DFT (PBEsol) run on Si5C (Fmmm, No. 69) finished: E_f = 0.47 eV/atom
r2SCAN+U run on In2VO5 (Pna21, No. 33) finished: E_f = -2.14 eV/atom
TM run on Ru4PdGa5 (P4/mmm, No. 123) (remark: doubtful: it includes the strain energy of another functional's geometry) finished: E_f = -0.47 eV/atom
PBEsol+D3(BJ) run on MgSnO3 (R32, No. 155) finished: E_f = -2.22 eV/atom
DFT-LDA run on Sn2Sc2S5 (P-3m1) finished: E_f = -1.32 eV/atom
r2SCAN+SOC run on NbTa2W8 (C2/m, No. 12) (remark: doubtful: it includes the strain energy of another functional's geometry) finished: E_f = -0.07 eV/atom
DFT (r2SCAN) run on Ba5Sr6Ca (Immm, No. 71) finished: E_f = -0.01 eV/atom
r2SCAN+U+rVV10 run on RbVBr3 (P63cm, No. 185) finished: E_f = -1.56 eV/atom
r2SCAN+rVV10 run on monoclinic Cu2GeS3 (Cc, No. 9) finished: E_f = -0.42 eV/atom [experimental value: formation enthalpy -213.7 kJ/mol (298 K, EMF with Cu4RbCl3I2 solid electrolyte)]
r2SCAN+rVV10 run on Sr5GeSb2 (Pnma, No. 62) finished: E_f = -1.06 eV/atom
AM05 run on MgGeF6 (P-31c) (remark: doubtful: it includes the strain energy of another functional's geometry) finished: E_f = -2.78 eV/atom
DFT (r2SCAN) run on LaNi2PC (Cmcm) finished: E_f = -0.50 eV/atom
r2SCAN+U run on Rb3La2PuO6 (C2/m) finished: E_f = -2.85 eV/atom
r2SCAN+rVV10 run on Ba3AsP2 (P-62m) finished: E_f = -1.25 eV/atom
mBEEF run on Ti3Ge (Pm-3n, No. 223) finished: E_f = -0.42 eV/atom
MS1 run on Nb6MoSn (Pm-3) finished: E_f = -0.14 eV/atom